GW (G0W0@r2SCAN) gives orthorhombic SrHfO3 [No. 62] a theoretical minimum direct band gap of 6.58 eV, a QP weight at the VBM of 0.77, a renormalisation factor Z at the conduction-band minimum of 0.83, a theoretical electronic band gap Eg with SOC included of 6.47 eV and a theoretical lowest direct bandgap including spin-orbit interaction of 6.47 eV. Experiment gives SrHfO3 (Pnma) a band gap of 6.1 eV (film, spectroscopic ellipsometry). r2SCAN+rVV10 predicts that potassium thallium tantalum selenide (KTl2TaSe4) [No. 121] (remark: has imaginary modes; without LO-TO splitting) has a highest phonon wavenumber at q = 0 (without LO–TO splitting) of 274 cm-1. r2SCAN+rVV10 gives Pbam PbZrO3(100) on Immm LiC(101) a work of separation of 0.604 J/m2, a shortest interatomic distance across the interface of 1.83 Å and an interface dipole of 0.562 eV. r2SCAN+rVV10 predicts that C6H6N2O2 [No. 14] has a formation energy from the elements of -0.1 eV atom⁻¹. r2SCAN with HSE06 band edges predicts that Mg_La in strontium lanthanum indium oxide (SrLaInO4) [No. 29] has an acceptor ionization energy (0/-) of 1.04 eV and a (0/-) acceptor level below the conduction band of 3.27 eV. r2SCAN meta-GGA predicts that Sc2Pd4GaSn [R-3m] has a reflectance trough wavelength of 510 nm and a minimum reflectance of the dip of 31 %. r2SCAN+rVV10 and r2SCAN gives POF [No. 4] an elastic stiffness C44 of 23.2 GPa, an elastic stiffness C55 of 6.1 GPa, an elastic stiffness C66 of 7.4 GPa, an elastic stiffness C15 of -3.2 GPa, an elastic stiffness C25 of 2.0 GPa and an elastic stiffness C35 of 2.5 GPa. r2SCAN+rVV10 predicts that FrVP2S7 [No. 5] has a Néel temperature of 5.0 K, a mean-field ordering temperature of 13 K, a Curie-Weiss temperature θCW of -15 K, a spin wave (SW) bandwidth WSW of 3.6 meV and a highest magnon speed of 2.6 km/s. r2SCAN with HSE06's shift gives amorphous Ge13Sn13Si11Te63 (remark: a learned potential made the glass) a refractive index at a wavelength of 1550 nm of 4.216. r2SCAN with spin–orbit coupling predicts that PrRhC2 [Amm2] (remark: The undoped crystal's own electrons and holes change the coefficient by 10 μV/K or more up to 10²¹ per cm³ at 300 K, up to 10²¹ at 600 K and up to 10²¹ at 900 K, and the second set's often at heavier doping and lower temperature too. Those values, of which some even have their sign reversed, hang on the overlap, and on giving electrons and holes the same relaxation time. r2SCAN can close a real gap) has an intrinsic Seebeck coefficient along the c axis at 300 K of 14 μV/K, an intrinsic Seebeck coefficient along the c axis at 600 K of 28 μV/K and an intrinsic Seebeck coefficient along the c axis at 900 K of 42 μV/K. r2SCAN meta-GGA gives strontium calcium copper oxide (SrCaCuO3) [No. 12] a bulk-to-shear modulus ratio of 1.79, a compressional wave velocity of 6.40 km/s, a transverse acoustic velocity of 3.62 km/s, an average sound velocity of 4.03 km/s, a Debye temperature (ΘD) of 505 K and a minimum lattice thermal conductivity κ_min of 1.3 W/(m·K). r2SCAN+U predicts that TmVO3 [Pnma] (at 300 K) has a size of cubic forces relative to harmonic forces in per cent for classical thermal motion of 15, a 4ph percentage of the scattering rate of heat-carrying modes of 7 and a percentage of κ_lat carried by phonon coherences of 7. r2SCAN with HSE06 band edges predicts that O_i in strontium zirconium oxide (Sr2Zr7O16) [No. 148] (remark: further charges may be stable) has a (2+/0) transition level above the valence band of 0.86 eV, a (2+/0) transition level below the conduction band of 4.80 eV, a (0/2-) transition level above the valence band of 1.94 eV and a (0/2-) transition level below the conduction band of 3.73 eV. HSE06 hybrid DFT predicts that enargite Cu3AsS4 has a theoretical band gap Eg of 1.3 eV. In the lab, it shows a band gap of 1.24 eV. r2SCAN meta-GGA predicts that hafnium rhodium zinc silicide (HfRh4Zn2Si) [No. 123] has an elastic stiffness C11 of 323 GPa, an elastic stiffness C12 of 142 GPa, an elastic stiffness C13 of 186 GPa, an elastic stiffness C33 of 267 GPa, an elastic stiffness C44 of 96.5 GPa and an elastic stiffness C66 of 121 GPa. r2SCAN+rVV10 with HSE06 band edges gives BaSb2O6(10-12) (P-31m) grown on CuScO2(11-20) (P6_3/mmc) a valence band offset Ev(BaSb2O6) − Ev(CuScO2) of -3.09 eV and a conduction band offset Ec(BaSb2O6) − Ec(CuScO2) of -1.88 eV. DFT (PBEsol) predicts that Zn2GeO4 [No. 121] has a min. optical phonon freq. at Γ (imag. as negative) of 133.8 cm-1, a Tr(κL)/3 at 300 K of 16.49 W/(m·K), an in-plane (⊥ c) lattice thermal conductivity at 300 K of 13.25 W/(m·K), a c-axis phonon thermal conductivity κph at T = 300 K of 22.96 W/(m·K) and a directionally averaged lattice thermal conductivity at 300 K without isotope scattering of 17.20 W/(m·K). r2SCAN meta-GGA predicts that amorphous As33Ge32Se35 (remark: a learned potential made the glass) has a static k value of 15.943. r2SCAN with spin–orbit coupling predicts that holes in Sn4SeS3 [Pm] (remark: The undoped crystal's own electrons and holes change the coefficient by 10 μV/K or more up to 10¹⁸ per cm³ at 900 K, and the second set's often at heavier doping and lower temperature too. Those values hang on the gap, and on giving electrons and holes the same relaxation time. r2SCAN usually makes a gap too narrow. HSE06 gives these bands a gap of 0.99 eV) has a peak relaxation-time-normalized power factor at 600 K with S at least 100 μV K⁻¹ in absolute value of 12 ×10¹⁰ W/(m K² s). r2SCAN meta-GGA gives A15 V3Sb(100) (terminated by half a layer of V, with V2Sb beneath) a displacement of surface vanadium atoms away from the middle of the slab of -0.28 Å. DFT (PBEsol) predicts that Ga6AlNSb6 [No. 44] has a density of states N(E) averaged over approximately EF ± 0.4 eV of 0.113 states/eV per atom. r2SCAN with the coupling to phonons gives indium oxide (In3O) [No. 164] (spin-orbit: if heavy) a γ (r2SCAN, with SOC correction if any) of 7.36 mJ/(mol K²). r2SCAN meta-GGA predicts that iridium platinum boride (IrPt2B2) [No. 12] has a ħω_p (intraband, unscreened) of 4.64 eV, a lowest of the three principal unscreened plasma energies of 3.85 eV, a solar absorptance at zero transmittance of 44 %, a fraction of daylight transmitted by a 10-nm-thick film of 25 %, a hyperbolic window width of 0.00 eV and an interband ε2 averaged over 800–2500 nm of 31. HSE06 hybrid DFT predicts that P on S's site next to Re on Mo's site in 2H-MoS2 [P63/mmc] has a magnetic moment (q = 0) of 0 μ_B. r2SCAN meta-GGA predicts that Ag5(AsO4)Se [No. 129] has an in-plane (ab) hole effective mass of 0.61 m_e and a hole effective mass along c of 1.4 m_e. r2SCAN meta-GGA predicts that C6H11ClNO2Rh [No. 2] has a bandgap (r2SCAN, SOC not included) of 3.10 eV. r2SCAN+rVV10 with HSE06 band edges predicts that WS2(0001) (P6_3/mmc) grown on Al4CO4(010) (Cmc2_1) has a valence band offset Ev(WS2) − Ev(Al4CO4) of 2.91 eV and a conduction band offset Ec(WS2) − Ec(Al4CO4) of -0.792 eV. r2SCAN+rVV10 with HSE06 band edges predicts that Ni_Bi in tetradymite Bi2Te2S has a (+/0) donor level above the valence band of 0.01 eV, a donor ionization energy (+/0) of 0.77 eV, an acceptor ionization energy (0/-) of 0.23 eV and a (0/-) acceptor level below the conduction band of 0.55 eV. r2SCAN meta-GGA predicts that lithium americium oxide (Li5AmO5) [No. 12] has a per-atom electron population of the occupied Am(6d) states of 1.7, an americium 6d band centre (filled states only, valence band top at zero) of -3.83 eV, a per-atom electron population of the occupied Am(5f) states of 5.9, an americium 5f band centre (filled states only, valence band top at zero) of -1.33 eV, a per-atom electron population of the occupied O(2p) states of 5.0 and an oxygen 2p band centre (filled states only, valence band top at zero) of -2.65 eV. HSE06 hybrid DFT gives the Zn(2p3/2) photoemission peak of stannite Ag2ZnSnS4 a binding energy with respect to the top of the valence band of 1018.43 eV. PBEsol+DMFT gives calcium ruthenium iron silicide (CaRuFeSi2) [No. 119] a largest persistent d-electron local moment in the paramagnet of 0.521 μ_B and a largest equal-time local magnetic moment of any d shell of 1.774 μ_B. r2SCAN with HSE06 band edges predicts that Nd on Hg's site in Cu2HgIn2S5 [Cm] (in the growth that favours it most) has a defect formation energy at the valence band maximum (q = +1) of 0.98 eV and a defect formation energy at the valence band maximum (q = 0) of 1.72 eV.